First-principles data

Within PET-OMAD-S (machine-learned potential), C15 CaPd₂ [Fd-3m] is found to have a lowest ω_opt(Γ) (< 0 if imaginary) of 53.80 cm-1, an average linear thermal expansion coefficient at 300 K of 12.91 ppm/°C, a Grüneisen constant γ at 300 K of 1.866, a heat capacity Cp at 300 K of 73.32 J/(mol K) and an entropy (298.15 K) of 113.25 J/(mol K).
NbGa₃ [I4/mmm] was studied in DFT (PBEsol), where its lowest ω_opt(Γ) (< 0 if imaginary) equals 90.27 cm-1, its average linear thermal expansion coefficient at 300 K equals 11.10 ppm/°C, its linear thermal expansion coefficient perpendicular to the c axis at 300 K equals 10.61 ppm/°C, its linear thermal expansion coefficient parallel to the c axis at 300 K equals 12.09 ppm/°C, its Grüneisen constant γ at 300 K equals 1.810 and its heat capacity Cp at 300 K equals 96.32 J/(mol K).
Within PET-OMAD-S (machine-learned potential), Ti [P6/mmm] (at 6 GPa) is found to have a lowest ω_opt(Γ) (< 0 if imaginary) of 124.7 cm-1, an average linear thermal expansion coefficient at 300 K of 4.987 ppm/°C, a linear thermal expansion coefficient perpendicular to the c axis at 300 K of 7.237 ppm/°C, a linear thermal expansion coefficient parallel to the c axis at 300 K of 0.488 ppm/°C, a Grüneisen constant γ at 300 K of 0.805 and a heat capacity Cp at 300 K of 23.12 J/(mol K). In the lab, Ti (P6/mmm) at ambient pressure shows a linear thermal expansion coefficient of 8.36 10⁻⁶/K (polycrystal, 300 K, X-ray diffraction), a linear thermal expansion coefficient of 8.44 10⁻⁶/K (polycrystal, in the basal plane, 300 K, X-ray diffraction) and a linear thermal expansion coefficient of 8.25 10⁻⁶/K (polycrystal, along c, 300 K, X-ray diffraction). In the lab, Ti (P63/mmc) at ambient pressure shows a Grüneisen parameter of 1.2. In the lab, Ti (α, P63/mmc) at ambient pressure shows a heat capacity of 24.8 J/(mol K) (293 K).
Within DFT (PBEsol), TaAs [I41md] is found to have a lowest ω_opt(Γ) (< 0 if imaginary) of 125.3 cm-1, an average linear thermal expansion coefficient at 300 K of 5.998 ppm/°C, a Grüneisen constant γ at 300 K of 1.513, a heat capacity Cp at 300 K of 46.70 J/(mol K) and an entropy (298.15 K) of 60.24 J/(mol K).
Within PET-OMAD-S (machine-learned potential), hcp Hf [P63/mmc] is found to have a lowest ω_opt(Γ) (< 0 if imaginary) of 76.23 cm-1, an average linear thermal expansion coefficient at 300 K of 7.683 ppm/°C, a Grüneisen constant γ at 300 K of 1.167, a heat capacity Cp at 300 K of 24.69 J/(mol K) and an entropy (298.15 K) of 45.84 J/(mol K). Experiment gives Hf (P63/mmc) a linear thermal expansion coefficient of 6 10⁻⁶/K (hcp, 273 to 373 K), a Grüneisen parameter of 1, a heat capacity of 26.1 J/(mol K) (hcp, 293 K) and a standard entropy of 43.6 J/(mol K) (298 K).
breithauptite (NiSb) [P6₃/mmc] was studied in PET-OMAD-S (machine-learned potential), where its lowest ω_opt(Γ) (< 0 if imaginary) equals 141.3 cm-1, its average linear thermal expansion coefficient at 300 K equals 16.02 ppm/°C, its linear thermal expansion coefficient perpendicular to the c axis at 300 K equals 14.53 ppm/°C, its linear thermal expansion coefficient parallel to the c axis at 300 K equals 19.00 ppm/°C, its Grüneisen constant γ at 300 K equals 2.336 and its heat capacity Cp at 300 K equals 49.14 J/(mol K). As measured, NiSb (P63/mmc) has a heat capacity of 49.7 J/(mol K) (B8, 298 K).
rutile IrO₂ (under an applied pressure of 12 GPa) was studied in PET-OMAD-S (machine-learned potential), where its lowest ω_opt(Γ) (< 0 if imaginary) equals 132.0 cm-1, its average linear thermal expansion coefficient at 300 K equals 1.555 ppm/°C, its Grüneisen constant γ at 300 K equals 0.565, its heat capacity Cp at 300 K equals 50.16 J/(mol K) and its entropy (298.15 K) equals 48.24 J/(mol K). Measurements on IrO2 (P42/mnm) at ambient pressure find a linear thermal expansion coefficient of 3.8 10⁻⁶/K (in the basal plane, 300 K) and a heat capacity of 57.3 J/(mol K) (298 K). Measurements on IrO2 (tetragonal, P42/mnm) at ambient pressure find a standard entropy of 51 J/(mol K) (298 K).
In4P3As [I-42m] was studied in PET-OMAD-S (machine-learned potential), where its lowest ω_opt(Γ) (< 0 if imaginary) equals 62.35 cm-1, its average linear thermal expansion coefficient at 300 K equals 4.156 ppm/°C, its Grüneisen constant γ at 300 K equals 0.529, its heat capacity Cp at 300 K equals 183.68 J/(mol K) and its entropy (298.15 K) equals 271.92 J/(mol K).
K4BeP2 [R-3m] was studied in DFT (PBEsol), where its lowest ω_opt(Γ) (< 0 if imaginary) equals 54.79 cm-1, its average linear thermal expansion coefficient at 300 K equals 25.52 ppm/°C, its linear thermal expansion coefficient perpendicular to the c axis at 300 K equals 31.87 ppm/°C, its linear thermal expansion coefficient parallel to the c axis at 300 K equals 12.83 ppm/°C, its Grüneisen constant γ at 300 K equals 1.197 and its heat capacity Cp at 300 K equals 164.78 J/(mol K).
Within PET-OMAD-S (machine-learned potential), δ-Al₃Ni₂ is found to have a lowest ω_opt(Γ) (< 0 if imaginary) of 199.7 cm-1, an average linear thermal expansion coefficient at 300 K of 11.05 ppm/°C, a linear thermal expansion coefficient perpendicular to the c axis at 300 K of 11.90 ppm/°C, a linear thermal expansion coefficient parallel to the c axis at 300 K of 9.368 ppm/°C, a Grüneisen constant γ at 300 K of 1.616 and a heat capacity Cp at 300 K of 111.55 J/(mol K).
Within DFT (PBEsol), Ir2CuAl [P4/mmm] is found to have a lowest ω_opt(Γ) (< 0 if imaginary) of 73.25 cm-1, an average linear thermal expansion coefficient at 300 K of 8.205 ppm/°C, a Grüneisen constant γ at 300 K of 2.130, a heat capacity Cp at 300 K of 95.12 J/(mol K) and an entropy (298.15 K) of 125.20 J/(mol K).
ordered In₀.₅Al₀.₅N [R-3m] was studied in PET-OMAD-S (machine-learned potential), where its lowest ω_opt(Γ) (< 0 if imaginary) equals 189.9 cm-1, its average linear thermal expansion coefficient at 300 K equals 12.22 ppm/°C, its linear thermal expansion coefficient perpendicular to the c axis at 300 K equals 11.07 ppm/°C, its linear thermal expansion coefficient parallel to the c axis at 300 K equals 14.51 ppm/°C, its Grüneisen constant γ at 300 K equals 2.344 and its heat capacity Cp at 300 K equals 39.64 J/(mol K).
InBN₂ [P-4m2] was studied in PET-OMAD-S (machine-learned potential), where its lowest ω_opt(Γ) (< 0 if imaginary) equals 252.3 cm-1, its average linear thermal expansion coefficient at 300 K equals 5.852 ppm/°C, its linear thermal expansion coefficient perpendicular to the c axis at 300 K equals 4.740 ppm/°C, its linear thermal expansion coefficient parallel to the c axis at 300 K equals 8.077 ppm/°C, its Grüneisen constant γ at 300 K equals 1.384 and its heat capacity Cp at 300 K equals 64.84 J/(mol K).
Within DFT (PBEsol), AlGaP2 [P-4m2] is found to have a lowest ω_opt(Γ) (< 0 if imaginary) of 116.8 cm-1, an average linear thermal expansion coefficient at 300 K of 3.748 ppm/°C, a Grüneisen constant γ at 300 K of 0.555, a heat capacity Cp at 300 K of 85.08 J/(mol K) and an entropy (298.15 K) of 95.52 J/(mol K).
Within DFT (PBEsol), fergusonite LaNbO₄ [C2/c] is found to have a lowest ω_opt(Γ) (< 0 if imaginary) of 112.3 cm-1, an average linear thermal expansion coefficient at 300 K of 10.87 ppm/°C, a Grüneisen constant γ at 300 K of 1.712, a heat capacity Cp at 300 K of 119.04 J/(mol K) and an entropy (298.15 K) of 124.26 J/(mol K). Experiment gives it a linear thermal expansion coefficient of 16 10⁻⁶/K (polycrystal, 100% dense, 323 to 773 K, dilatometry).
Within PET-OMAD-S (machine-learned potential), θ-TaN is found to have a lowest ω_opt(Γ) (< 0 if imaginary) of 496.2 cm-1, an average linear thermal expansion coefficient at 300 K of 5.427 ppm/°C, a linear thermal expansion coefficient perpendicular to the c axis at 300 K of 5.958 ppm/°C, a linear thermal expansion coefficient parallel to the c axis at 300 K of 4.365 ppm/°C, a Grüneisen constant γ at 300 K of 1.706 and a heat capacity Cp at 300 K of 38.70 J/(mol K). When TaN (hcp) is measured, the linear thermal expansion coefficient is 3.6 10⁻⁶/K. When TaN (phase not stated) is measured, the linear thermal expansion coefficient is 3.6 10⁻⁶/K (300 to 973 K) and the heat capacity is 9.7 cal/(mol K) (293 K).
ordered Cd₀.₅Mg₀.₅S [P3m1] was studied in DFT (PBEsol), where its lowest ω_opt(Γ) (< 0 if imaginary) equals 59.72 cm-1, its average linear thermal expansion coefficient at 300 K equals 3.592 ppm/°C, its linear thermal expansion coefficient perpendicular to the c axis at 300 K equals 4.475 ppm/°C, its linear thermal expansion coefficient parallel to the c axis at 300 K equals 1.825 ppm/°C, its Grüneisen constant γ at 300 K equals 0.405 and its heat capacity Cp at 300 K equals 45.20 J/(mol K).
BaIr2P2 [I4/mmm] was studied in DFT (PBEsol), where its lowest ω_opt(Γ) (< 0 if imaginary) equals 76.96 cm-1, its average linear thermal expansion coefficient at 300 K equals 9.064 ppm/°C, its Grüneisen constant γ at 300 K equals 1.397, its heat capacity Cp at 300 K equals 116.90 J/(mol K) and its entropy (298.15 K) equals 166.95 J/(mol K).
Within DFT (PBE), antifluorite Li₂S [Fm-3m] is found to have a lowest ω_opt(Γ) (< 0 if imaginary) of 319.2 cm-1, an average linear thermal expansion coefficient at 300 K of 23.55 ppm/°C, a Grüneisen constant γ at 300 K of 1.274, a heat capacity Cp at 300 K of 64.80 J/(mol K) and an entropy (298.15 K) of 60.84 J/(mol K). In experiments on it, the standard entropy is 60.7 J/(mol K) (cubic, 298 K).
Within PET-OMAD-S (machine-learned potential), ordered Ge₀.₅Sn₀.₅S₀.₅Se₀.₅ [R3m] is found to have a lowest ω_opt(Γ) (< 0 if imaginary) of 68.93 cm-1, an average linear thermal expansion coefficient at 300 K of 20.33 ppm/°C, a Grüneisen constant γ at 300 K of 1.529, a heat capacity Cp at 300 K of 49.70 J/(mol K) and an entropy (298.15 K) of 82.60 J/(mol K).
Within DFT (PBEsol), pyrite-type NiAs2 [Pa-3] is found to have a lowest ω_opt(Γ) (< 0 if imaginary) of 103.3 cm-1, an average linear thermal expansion coefficient at 300 K of 9.627 ppm/°C, a Grüneisen constant γ at 300 K of 1.555, a heat capacity Cp at 300 K of 70.56 J/(mol K) and an entropy (298.15 K) of 87.36 J/(mol K).
NiAs-type PtBi [P6₃/mmc] was studied in DFT (PBEsol), where its lowest ω_opt(Γ) (< 0 if imaginary) equals 69.92 cm-1, its average linear thermal expansion coefficient at 300 K equals 10.46 ppm/°C, its linear thermal expansion coefficient perpendicular to the c axis at 300 K equals 12.65 ppm/°C, its linear thermal expansion coefficient parallel to the c axis at 300 K equals 6.072 ppm/°C, its Grüneisen constant γ at 300 K equals 2.099 and its heat capacity Cp at 300 K equals 50.66 J/(mol K).
Within DFT (PBEsol), Ru₂Al₃ [I4/mmm] is found to have a lowest ω_opt(Γ) (< 0 if imaginary) of 145.9 cm-1, an average linear thermal expansion coefficient at 300 K of 8.099 ppm/°C, a Grüneisen constant γ at 300 K of 1.712, a heat capacity Cp at 300 K of 111.20 J/(mol K) and an entropy (298.15 K) of 116.25 J/(mol K).
NbIr2Al [P4/mmm] was studied in PET-OMAD-S (machine-learned potential), where its lowest ω_opt(Γ) (< 0 if imaginary) equals 100.4 cm-1, its average linear thermal expansion coefficient at 300 K equals 8.054 ppm/°C, its Grüneisen constant γ at 300 K equals 2.193, its heat capacity Cp at 300 K equals 93.80 J/(mol K) and its entropy (298.15 K) equals 126.92 J/(mol K).